Simulation summary

When TaP (space group P63/mmc) is calculated with PBEsol, the phonon-limited resistivity at 300 K is 28.1 μΩ cm. Experimentally, TaP (I41md) has a resistivity of 77.98 μΩ cm (single crystal, in the basal plane, 300 K, dc transport in a PPMS).
We ran PBEsol on Rb (space group Im-3m) (+2.4% biaxial strain in the (111) plane, other dimensions held) and found that its phonon-limited resistivity at 300 K is 17.6 μΩ cm. Experiment gives unstrained Rb (Im-3m) a resistivity of 12.1 μΩ cm (293 K).
We ran PBEsol on tetragonal Ta$_2$RuCu (space group P4mm) and found that its phonon-limited resistivity at 300 K is 23.4 μΩ cm.
We ran PBEsol on rock-salt tin arsenide (space group Fm$\bar{3}$m) (under 1.5 GPa) and found that its phonon-limited resistivity at 300 K is 6.7 μΩ cm. As measured, SnAs (Fm-3m) at ambient pressure has a resistivity of 50 μΩ cm (298 K).
When trigonal Ta$_2$NbCN$_2$ (space group P3m1) is calculated with r2SCAN, the phonon-limited resistivity at 300 K is 21.8 μΩ cm.
When fcc calcium (under +3% shear between [001] and [110]) is calculated with r2SCAN, the phonon-limited resistivity at 300 K is 5.9 μΩ cm. When unstrained Ca (fcc, Fm-3m) is measured, the resistivity is 3.4 μΩ cm (293 K).
We ran PBEsol on fcc Ir (space group Fm-3m) (at 7.5 GPa) and found that its phonon-limited resistivity at 300 K is 3.9 μΩ cm. Measurements on Ir (Fm-3m) at ambient pressure find a resistivity of 4.71 μΩ cm (wrought metal).
When LiZn2Al (space group P-6m2) is calculated with r2SCAN, the phonon-limited resistivity at 300 K is 11.1 μΩ cm.
We ran PBEsol on cubic ordered Nb$_{0.5}$Ta$_{0.5}$ (space group Pm$\bar{3}$m) and found that its phonon-limited resistivity at 300 K is 14.0 μΩ cm. Experimentally, Nb0.5Ta0.5 (alloy, Im-3m) has a resistivity of 16.66 μΩ cm (300 K, drawn wire).
When rhombohedral Li$_3$Ga$_2$ (space group R$\bar{3}$m) is calculated with PBEsol, the phonon-limited resistivity at 300 K is 11.6 μΩ cm.
We ran r2SCAN on tetragonal Ta$_2$WRu (space group P4/mmm) and found that its phonon-limited resistivity at 300 K is 11.5 μΩ cm.
When MAX-phase Ti$_2$GaC is calculated with r2SCAN, the phonon-limited resistivity at 300 K is 14.3 μΩ cm.